Ti3Nb2N6 (Cmmm) by DFT (r2SCAN) → B0 281 GPa
C24H26N4O6S2 (P-1) by r²SCAN+rVV10 → B0 14 GPa
ordered HgSi0.75Ge0.25Te (P3m1) by rVV10 → B0 14 GPa
lanthanum copper zinc arsenide LaCuZnAs2 (P3m1) by DFT (r2SCAN) → B0 80 GPa
barium calcium molybdenum oxide Ba3CaMo2O9 (C2) by r²SCAN+U → B0 118 GPa
intermetallic Nb15In (Pm-3m) by DFT (r2SCAN) → B0 168 GPa
barium palladium rhodium oxide BaPd3Rh4O12 (Im-3) by DFT (r2SCAN) → B0 226 GPa
tantalum tungsten rhenium phosphide TaW2ReP4 (P-6m2) by PET-OMat-S (machine-learned potential) → B0 223 GPa
cesium bismuth sulfide CsBiS2 (R3m), at the lattice parameters of CsBiSe2 by DFT (PBEsol) → B0 23 GPa
AgZn5 (P-62m) by DFT (r2SCAN) → B0 101 GPa
Tl3Sr2YO8 (P21/m) by DFT (r2SCAN) → B0 120 GPa
intermetallic Mg2MnPt9 (P4/mmm) by DFT (r2SCAN) → B0 212 GPa
intermetallic Sr2PdSn6 (P-3m1) by DFT (r2SCAN) → B0 50 GPa
lanthanum tantalum oxynitride (P1) by DFT (r2SCAN) → B0 200 GPa
barium yttrium manganese sulfide Ba2YMnS5 (Cmc21) by r²SCAN+rVV10 → B0 45 GPa
Ta2Te3 (C2/m) by r²SCAN+rVV10 → B0 43 GPa
K3VMo3O13·2H2O (C2/m) by DFT (r2SCAN) → B0 31 GPa
ruthenium aluminum silicide Ru3Al2Si (Cmmm) by DFT (r2SCAN) → B0 242 GPa
strontium silver magnesium fluoride SrAg2MgF6 (P21/c) by DFT (r2SCAN) → B0 74 GPa
lanthanum nickel germanide LaNiGe (P-6m2) by DFT (r2SCAN) → B0 92 GPa
zirconium monosilicide (Cmcm) by DFT (r2SCAN) → B0 124 GPa
intermetallic Y4Zn (C2/m) by DFT (r2SCAN) → B0 45 GPa
chalcopyrite zinc silicon phosphide by PBEsol, Reuss's bound at 300 K, on the crystal relaxed again in that → B0 90 GPa; vs experiment: bulk modulus 97.5 GPa (powder)
copper vanadium oxide CuV6O15 (P1) by r²SCAN+U → B0 89 GPa
intermetallic NiPd2CuSn4 (C2/m) by DFT (PBEsol) → B0 116 GPa
SnCN2 (P63/mmc) by DFT (r2SCAN) → B0 62 GPa
intermetallic Ba4Rh (Cmmm) by r²SCAN+rVV10 → B0 11 GPa
ZnS2O6F2 (R-3) by DFT (r2SCAN) → B0 13 GPa
intermetallic LaLu2Cu (P4mm) by hybrid DFT (HSE06) → B0 46 GPa
ZrRhPtCu (Pmmm) by DFT (r2SCAN) → B0 204 GPa
Na3Ni2SbO6 (C2/m) by r²SCAN+U → B0 119 GPa
iridium osmium telluride Ir2OsTe6 (Pnma) by DFT (r2SCAN) → B0 106 GPa